Task: estimate the PBEsol+DMFT at 1200 K result for Mg2AlCr3O8 (R-3m, no. 166) (double counting: following, kelvin: 1200).
Answer: magnetic-ion share of the DMFT DOS at the gap edge where that share is smaller (0 if gapless or if a wide band sets the gap) 81 %

Q: What does DFT (PBE) give for CsMgP (P4/nmm, no. 129)?
A: The D_calc is 3.42 g/cm^3, the formation energy with respect to competing phases is -115 meV atom⁻¹ and the cohesive energy is 2.54 eV per atom.

Task: estimate the r²SCAN+rVV10 result for LiCu2(BF4)F4 (P21/c).
Answer: largest site-resolved magnetic moment 0.82 μ_B, magnetization 0.00 T and energy change from FM to the most stable non-FM ordering -4.7 meV per magnetic atom

Task: estimate the DFT (PBEsol) result for YRuSi (Pnma).
Answer: D_calc 6.92 g/cm^3 and density of states at the Fermi energy 0.80 per eV per atom

Q: What does DFT (PBE) give for Rb2CrF6 (I4/mmm)?
A: The volume per atom is 19 Å3/atom.
When Rb2CrF6 (Fm-3m) is measured, the volume is 17.20 Å³/atom (diffraction).

Q: What does r2SCAN meta-GGA give for Ti4Ni3Pd (Amm2)?
A: The ΔEf is -0.4 eV per atom.

Q: What does DFT (PBEsol) give for In2PAs (P3m1, no. 156)?
A: The c44 is 23.49 GPa, the Poisson's ratio (Hill) is 0.296, the Vickers hardness HV from an empirical formula is 4.290 GPa, the polycrystalline longitudinal elastic wave velocity vl is 4.341 km s⁻¹, the shear sound speed (polycrystalline) is 2.337 km s⁻¹ and the θD^el is 259.6 K.

Task: estimate the r2SCAN meta-GGA result for Ga2AlAs3 (11-20) (P3m1, no. 156) (6.1 Å thick film).
Answer: surface electron affinity (EA) 4.8 eV

Q: What does r2SCAN meta-GGA give for LiLaS2 (P212121, no. 19)?
A: The ΔEf is -2.1 eV per atom.

Task: estimate the the learned potential PET-MAD, at its own relaxed structure and not DFT's result for ZrTeI2 (C2/m, no. 12).
Answer: MLIP-optimized volume 38.19 Å3/atom, ΔEf (MLIP-only relaxation) -1.069 eV per atom and MLIP hull distance at the MLIP-optimized geometry 19 meV atom⁻¹

Task: estimate the GLLB-SC result for tetragonal BTO (+1% axial strain along [100] at fixed cross-section) (remark: doubtful).
Answer: directional harmonic mean hole mass ⟨1/mh*⟩⁻¹ 1.382 m₀

Q: What does r2SCAN meta-GGA give for LiRuIn2 (110) (Fm-3m, no. 225) (6.8 Å thick film)?
A: The workfunction is 4.3 eV.